Experiments find that AuTi3 (A15, Pm-3n, Z = 2) has a volume of the conventional unit cell of 132.2 Å³.
Experiments find that SrPd5 (alloy, P6/mmm, Z = 1) has a volume of the conventional unit cell of 112 Å³.
Experiment gives LuAl7Au3 (R-3c, hexagonal axes, 66 atoms per cell, diffraction) a volume of the conventional unit cell of 1156 Å³.
Experiment gives CdC2N10H6Cl2 (P21/c, Z = 2, 296 K, diffraction) a volume of the conventional unit cell of 495 Å³.
Experiments find that SiP2H18C6O2F4 (P21/c, 66 atoms per cell, 120 K, diffraction) has a volume of the conventional unit cell of 613.7 Å³.
Experiments find that TiO2 (anatase, I41/amd, 12 atoms per cell) has a volume of the conventional unit cell of 135.6 Å³.
Experiments find that PuTe (NaCl type, Fm-3m, Z = 4) has a volume of the conventional unit cell of 232.6 Å³.
Experiments find that MnCoSi (Pnma, Z = 4, polycrystal, 295 K, X-ray diffraction) has a volume of the conventional unit cell of 148.4 Å³.
Experiments find that Rb2MnF5 (tetragonal, P4/mmm, 8 atoms per cell, 298 K, X-ray diffraction) has a volume of the conventional unit cell of 154.2 Å³.
Experiments find that Zn4B6SeO12 (I-43m, 46 atoms per cell, 20 K, diffraction) has a volume of the conventional unit cell of 453.1 Å³.
Experiments find that Na2Te (fluorite, Fm-3m, Z = 4, X-ray diffraction) has a volume of the conventional unit cell of 390.6 Å³.
Experiment gives Zr6FeSn2 (P-62m, Z = 1, polycrystal, powder X-ray diffraction) a volume of the conventional unit cell of 191.8 Å³.
Experiments find that TlPd3 (I4/mmm, 16 atoms per cell, X-ray and neutron powder diffraction) has a volume of the conventional unit cell of 258.1 Å³.
Experiments find that MnH6C2O7 (Pcca, 64 atoms per cell, 293 K, diffraction) has a volume of the conventional unit cell of 678.1 Å³.
Experiments find that Ag3SbS3 (R3c, hexagonal axes, 42 atoms per cell) has a volume of the conventional unit cell of 921.5 Å³.
Experiments find that KRb2InF6 (I4/m, Z = 2, 270 K, X-ray powder diffraction) has a volume of the conventional unit cell of 375.2 Å³.